Calculated properties

Compound; Symmetry; Case; Theory; Remark; Result; experiment
Fe₃Sn₂ intermetallic; No. 166; +1% uniaxial strain along [0001]; PBEsol; -; magnetic moment per atom 1.20 Bohr magnetons per atom; unstrained Fe3Sn2 (R-3m): net moment 1.18 μB/atom (roughly, at 5 K)
CoPt₉Al₂ intermetallic; No. 123; -; r2SCAN+SOC; -; spin part of the magnetisation 0.23 T; -
melt-quenched amorphous SiTeSe (atomic ratio Si:Te:Se = 40:8:52); -; -; r2SCAN+rVV10; "a learned potential made the glass; this method failed its lab check; its conductivities tend to be low"; "κ at 300 K in the Allen-Feldman model 0.167 W/mK; thermal diffusivity α at 300 K 0.142 mm²/s"; -
Ba₆AuI₃Br₂; No. 12; -; r2SCAN+rVV10; -; "number of electrons in occupied 4p states per Br atom 5.7; DOS-weighted average of E − EF over occupied Br 4p states -6.26 eV"; -
Yb₂SnGe₂ (ytterbium tin germanide); No. 127; -; r2SCAN; -; "average Yb Bader charge 1.37 e; average Sn Bader charge -0.43 e; average Ge Bader charge -1.16 e"; -
Fe₃Ir₃Co₈ intermetallic; No. 65; -1.5% uniaxial strain along [010]; PBEsol; -; "longest Ir–neighbour distance in the first coordination sphere 2.612 angstrom; mean transverse normal strain 0.476 %"; -
Pt₂CuSn₄ intermetallic; No. 166; -; r2SCAN; -; "ħω_p (intraband, unscreened) 5.91 eV; lowest principal unscreened plasma frequency 4.58 eV; lowest plasmon energy 14.60 eV; plasmonic figure of merit −ε′/ε″ at 633 nm 0.50; fraction of incident sunlight absorbed by an opaque specimen 32 %; VLT (10 nm film) 26 %"; -
Sr₆Si₂NF; No. 225; CB electrons; HSE06+SOC; -; largest ratio of power factor to scattering time at 900 K with a thermopower of at least 100 μV/K in magnitude 20 ×10¹⁰ W/(m K² s); -
Pt4Zn3Ga; Pmmm; (100) surface; r2SCAN+rVV10; -; work function φ 4.58 eV; -
LiPbCrO₄ (lithium lead chromium oxide); No. 74; -; r2SCAN+U; -; "largest on-site spin moment (sphere-integrated) 2.44 Bohr magnetons; stabilization energy of the best altermagnetic state over the best competing magnetic state -13 meV per magnetic atom"; -
BiSc(BO3)2; R-3; Sn on Bi's site; r2SCAN with HSE06 band edges; -; "(+/-) level relative to the valence band maximum 2.73 eV; (+/-) level's depth below the conduction band minimum 2.39 eV"; -
sodium metathioborate; No. 167; -; r2SCAN; -; "root-mean-square displacement of Na along one axis at 0 K 0.085 angstrom; root-mean-square displacement of B along one axis at 0 K 0.066 angstrom; root-mean-square displacement of S along one axis at 0 K 0.064 angstrom"; -
Ti5TaFe6; Cmmm; -; r2SCAN; -; μ_Ta -0.31 Bohr magnetons; -
Co₂NiSn₃ intermetallic; No. 12; on the lattice of Co2NiAl3; PBEsol; -; DOS within ~0.2 eV of EF 0.531 states/eV per atom; -
Ni₃Al₅ intermetallic; No. 12; +3% biaxial strain in the (001) plane; r2SCAN; doubtful; minimum distance from Ni to its nearest neighbors 2.475 angstrom; -
AlAs(110)/CdSnP₂(110) stack, lattice match 4; -; -; r2SCAN+rVV10 with HSE06 band edges; this method missed its lab check; "valence band offset ΔEv (positive if lower in CdSnP₂) -0.32 eV; conduction band offset ΔEc (positive if lower in CdSnP₂) 0.46 eV"; -